First-principles data

Na8HfSb4 [Fd-3m]
functional: r2SCAN+rVV10
formation energy relative to the convex hull: 0.0 meV/atom
E<sub>coh</sub> per atom: 2.66 eV atom⁻¹
density ρ: 3.57 g cm⁻³
formation energy E<sub>f</sub> calculated with spin–orbit coupling (SOC): -0.586 eV atom⁻¹

Cd7BeS6Se2 [P3m1]
functional: HSE06
theoretical minimum vertical band gap: 1.677 eV

trigonal BaO<sub>6</sub>RhTe [P312, No. 149]
functional: r2SCAN and HSE06
vibrational frequency with the highest IR intensity: 459 cm^-1
infrared intensity I<sub>IR</sub> of the strongest IR-active phonon: 2975 km/mol
combined IR intensity of all vibrational modes: 5450 km/mol
maximum polar LO phonon wavenumber: 690 cm^-1

cubic HoHg(110) contact to rhombohedral GaGeTe(0001)
functional: r2SCAN+rVV10 with HSE06 band edges
remark: this method failed a lab check: a barrier's change between two metals on one substrate; 4f levels left out
n-type barrier height: 0.20 eV
p-type barrier height: 0.61 eV

monoclinic Ba<sub>2</sub>F<sub>6</sub>ORh [Cc, No. 9]
functional: r²SCAN
per-axis rms displacement of Ba atoms from equilibrium at 0 K: 0.038 Å
per-axis rms displacement of Rh atoms from equilibrium at 0 K: 0.034 Å
per-axis rms displacement of O atoms from equilibrium at 0 K: 0.058 Å
per-axis rms displacement of F atoms from equilibrium at 0 K: 0.066 Å

tetragonal CaGe<sub>2</sub>Ni<sub>2</sub>(101) surface [I4/mmm, No. 139], half a plane of Ca termination above Ni
functional: r²SCAN
specific surface energy: 1.3 J/m²

hexagonal Co<sub>2</sub>Fe<sub>2</sub>NiPt [P6/mmm, No. 191], 2 + 2 superlattice
functional: PBEsol+DMFT
largest lasting magnetic moment of any d shell in the paramagnetic regime: 1.821 μB
largest unscreened (instantaneous) d-shell local moment: 2.385 μB

hexagonal TeZn [P6<sub>3</sub>mc, No. 186], Zn<sub>i</sub>
functional: r2SCAN+rVV10 with HSE06 band edges
(1+/2+) double donor level above the valence band: 0.59 eV
(1+/2+) double donor level below the conduction band: 1.75 eV
(0/1+) donor level above the valence band: 1.01 eV
(0/1+) donor level below the conduction band: 1.34 eV

CaRhGeSi2 [I4mm]
functional: r²SCAN
shortest Rh–Si bond length: 2.35 Å
shortest Rh–Ge bond length: 2.45 Å
shortest Ca–Ge bond length: 3.09 Å

orthorhombic GePdS [Pca2<sub>1</sub>, No. 29], mobile electrons
functional: r2SCAN with spin–orbit coupling
remark: The undoped crystal's own electrons and holes change the coefficient by 10 μV/K or more up to 10¹⁹ per cm³ at 600 K and up to 10²⁰ at 900 K, and the second set's often at heavier doping and lower temperature too. Those values hang on the gap, and on giving electrons and holes the same relaxation time. r2SCAN usually makes a gap too narrow. HSE06 gives these bands a gap of 0.46 eV
Seebeck coefficient α for a doping density of 1e+18/cm³ at 300 K: -374 μV/K
Seebeck coefficient α for a doping density of 1e+19/cm³ at 300 K: -194 μV/K
Seebeck coefficient α for a doping density of 1e+20/cm³ at 300 K: -70 μV/K
Seebeck coefficient α for a doping density of 1e+21/cm³ at 300 K: -36 μV/K

orthorhombic Ag<sub>2</sub>AlGaO<sub>4</sub> [Pmma, No. 51]
functional: PBEsol
K<sub>0</sub>: 163 GPa

Fe2Co [P-3m1], +2.4% biaxial strain in the (0001) plane
functional: PBEsol+SOC
theoretical electronic band gap: 0.0 eV

tetragonal CuSb<sub>4</sub>Y<sub>2</sub> [P-4m2, No. 115]
functional: r2SCAN+rVV10
maximum ρλ over the transport axes: 73.4 ×10⁻¹⁶ Ω m²

tetragonal O<sub>4</sub>PtZn<sub>2</sub> [P4<sub>3</sub>22, No. 95], at 300 K
functional: r²SCAN
phonon frequency below which 50% of the heat is carried for a grain size of 100 nm: 67 cm^-1
phonon frequency below which 90% of the heat is carried for a grain size of 100 nm: 129 cm^-1

orthorhombic Cs<sub>2</sub>HSb [Pnma, No. 62]
functional: r2SCAN+rVV10
electron density-of-states effective mass: 0.35 m₀
N<sub>c</sub> at 300 K: 5.2e+18 cm⁻³
energy separation to the next conduction band: 0.22 eV
effective mass of holes: 2.2 m₀
hole DOS mass m<sub>dh</sub>: 4.9 m₀
hole effective density of states (Nv) at 300 K: 2.7e+20 cm⁻³

triclinic GdIn<sub>7</sub>Se<sub>20</sub> [P1, No. 1]
functional: r2SCAN+rVV10
K<sub>0</sub>: 18 GPa

orthorhombic GaS<sub>3</sub>Y [Ama2, No. 40], Mg<sub>Y</sub>, in the growth that favours it most
functional: r2SCAN+rVV10 with HSE06 band edges
formation energy (charge +1, Fermi level at VBM): 0.89 eV
formation energy (charge 0, Fermi level at VBM): 1.03 eV
formation energy (charge -1, Fermi level at VBM): 1.73 eV

In2Ga5P7 [R3m], +3% uniaxial strain along [0001]
functional: r²SCAN
theoretical minimum vertical band gap: 1.102 eV

orthorhombic O<sub>5</sub>Si<sub>2</sub>Tl<sub>2</sub> [Pbcn, No. 60]
functional: r²SCAN
effective hole mass m<sub>h</sub>* along the direction of largest mass: 2.76 m₀
energy separation to the next band at the valence band maximum: 0.17 eV
minimum VB1–VB2 splitting over states near the VBM: 0.00 eV
magnitude of the exchange splitting of the valence band edge: 0.00 eV

CuInSe2 [P2/m]
functional: r2SCAN+rVV10
modulus of rigidity: 16 GPa
Young's modulus: 41 GPa
experimental value: CuInSe2 (I-42d): shear modulus 21.81 GPa (polycrystal, 295 K, from pulse-echo speeds of sound); CuInSe2 (chalcopyrite, I-42d): Young's modulus 68.8 GPa (ultrasound)

PtTiTe3S [P3m1], on the lattice of PtPdTe3S
functional: r2SCAN+D3(BJ)
remark: without LO-TO splitting
ω<sub>max</sub>(Γ): 236 cm^-1

cubic AlRh<sub>7</sub> [Fm-3m, No. 225]
functional: r2SCAN+rVV10
theoretical electronic band gap: 0.0 eV

K2AlTlI6 [R3]
functional: PET-OMat-S (machine-learned potential)
lowest optical-branch frequency at the BZ center (negative for an imaginary mode): 29.03 cm^-1

trigonal F<sub>6</sub>GeLiRb [P312, No. 149]
functional: PBEsol
low-frequency dielectric constant: 5

ZrSnTe [P4/nmm]
functional: r2SCAN with spin–orbit coupling
remark: The undoped crystal's own electrons and holes change the coefficient by 10 μV/K or more up to 10²⁰ per cm³ at 300 K, up to 10²¹ at 600 K and up to 10²¹ at 900 K, and the second set's often at heavier doping and lower temperature too. Those values hang on the overlap, and on giving electrons and holes the same relaxation time. r2SCAN can close a real gap. HSE06 gives these bands no gap
undoped Seebeck coefficient α at 300 K (scattering rate ∝ DOS): 19 μV/K
undoped Seebeck coefficient α at 600 K (scattering rate ∝ DOS): 38 μV/K
undoped Seebeck coefficient α at 900 K (scattering rate ∝ DOS): 50 μV/K

rhombohedral Cu<sub>3</sub>STe<sub>3</sub>V [R3m, No. 160], Mo<sub>V</sub>
functional: r2SCAN with HSE06 band edges
remark: further charges may be stable
ZPL position for hole capture by a center of charge 0: 0.56 eV
lattice relaxation energy for hole capture by the 0 charge state: 0.04 eV
peak emission energy E<sub>em</sub> for hole capture at charge 0 (if radiative): 0.52 eV
300 K emission peak width (FWHM) for capture of a VBM hole by the 0 charge state: 0.11 eV

monoclinic S<sub>2</sub>Se<sub>2</sub>Te<sub>3</sub>Y<sub>4</sub> [C2/m, No. 12]
functional: r2SCAN+rVV10
mean Bader effective charge Q<sub>B</sub> of Y: 1.95 e
mean Bader effective charge Q<sub>B</sub> of Te: -0.85 e
mean Bader effective charge Q<sub>B</sub> of Se: -1.29 e
mean Bader effective charge Q<sub>B</sub> of S: -1.35 e

triclinic C<sub>12</sub>H<sub>10</sub>CuIN<sub>6</sub> [P-1, No. 2]
functional: r2SCAN+rVV10
I quadrupolar coupling magnitude: 494 MHz
highest zero-field quadrupole resonance frequency of the I nuclei: 143 MHz

monoclinic C<sub>12</sub>H<sub>12</sub>CoN<sub>8</sub> [P2<sub>1</sub>/c, No. 14]
functional: r2SCAN+rVV10
elastic constant C<sub>46</sub>: 1.3 GPa

rhombohedral PSeSn<sub>2</sub> [R-3m, No. 166]
functional: r²SCAN
E<sub>form</sub>: -0.2 eV atom⁻¹

rhombohedral SnSr<sub>4</sub>Te<sub>5</sub> [R-3m, No. 166]
functional: r2SCAN+rVV10
electron band mass: 0.29 m₀

trigonal BaO<sub>2</sub>Se<sub>2</sub>SrZn<sub>2</sub> [P3m1, No. 156], La<sub>Ba</sub>
functional: r2SCAN with HSE06 band edges
remark: further charges may be stable
(0/1+) donor level above the valence band: 3.11 eV
(0/1+) donor level below the conduction band: 0.03 eV